r2SCAN meta-GGA run on Pt5Zn2Ge (Pbam) finished: Pt–Ge nearest-neighbor distance = 2.53 Å, Pt–Zn nearest-neighbor distance = 2.63 Å
r2SCAN meta-GGA run on Sn2IF3 (C222_1) finished: energy above hull (E_hull) = 0.0 meV atom⁻¹, E_coh per atom = 3.68 eV atom⁻¹, ρ = 4.98 g/cm3, formation energy with SOC = -1.931 eV atom⁻¹
r2SCAN meta-GGA run on KBaAsO4 (Pnma), neutral O vacancy, O-rich finished: E_form = 3.00 eV
HSE06 hybrid DFT run on BaSr2O3 (001) surface (Immm), outermost layer half a layer of BaO, subsurface Sr, from the bulk band edges finished: valence band maximum below the vacuum level = 3.88 eV
r2SCAN meta-GGA run on KRh2In9 (P6/mmm) finished: electron occupation of the 3p subshell per potassium atom = 6.0, DOS-weighted average of E − E_F over occupied K 3p states = -15.31 eV, electron occupation of the 4d subshell per rhodium atom = 8.4, DOS-weighted average of E − E_F over occupied Rh 4d states = -2.66 eV, electron occupation of the 5s subshell per indium atom = 1.1, DOS-weighted average of E − E_F over occupied In 5s states = -5.50 eV
PBEsol+DMFT run on NiGa2S4 (C2/m), -4.5% uniaxial strain along [010], other dimensions held finished: calculated band gap E_g = 1.39 eV [observed: unstrained NiGa2S4 (trigonal layered, P-3m1): optical gap = 1.5 eV (single crystal, reflectance with Kramers-Kronig analysis)]
GGA-PBEsol run on Ca2ScTaO6 (P4/mmm) finished: lowest optical-branch frequency at the BZ center (negative for an imaginary mode) = -222.6 1/cm, average ε_∞ = 4.833, isotropically averaged refractive index n(λ → ∞) = 2.199, birefringence (n_e − n_o) = 0.007
r2SCAN+rVV10 run on Fm-3m ThO2(111) on P42/nmc HfO2(100) finished: work of interfacial separation = 2.11 J/m², closest atomic contact across the interface = 2.08 Å, interfacial dipole energy = -0.512 eV